Computed values

At the r²SCAN level, a (103)-oriented surface of HgAg₂GeS₄ [#121] shows a surface formation energy of 0.37 J/m².
At the r²SCAN+rVV10 level, La₇C₂Bi₃ [#65] shows a λ at the reflectance dip of 740 nm and a reflectance at the dip of 37 %.
At the HSE level, VO(SO₄)·5H₂O [#31] shows a theoretical energy gap of 4.88 eV.
At the r²SCAN level, Al₂Mg₂Y [#139] shows an ε_2^inter(3 eV) of 17 and an ε_2^inter(5 eV) of 4.1.
Experimentally, Ag (Fm-3m) has a volume of 17.05 Å³/atom (293 K, diffraction). At the r²SCAN level, face-centered cubic Ag shows an atomic volume of 17.3 Å³/atom.
According to r²SCAN, MnFe2Pt9 [P4/mmm] has an elastic modulus c11 of 327 GPa, an elastic modulus c12 of 196 GPa, an elastic modulus c13 of 198 GPa, an elastic modulus c33 of 327 GPa, an elastic modulus c44 of 118 GPa and an elastic modulus c66 of 120 GPa.
At the CHGNet 0.3.0 (machine-learned potential) level, half-Heusler BiMgCu (at 3 GPa) shows a lowest zone-center optical phonon frequency (negative if imaginary) of 89.06 cm^-1.
According to HSE, Sn₂Na₂Se₃ [#199] has a theoretical minimum direct band gap of 1.30 eV and a theoretical E_gap with SO coupling of 1.05 eV.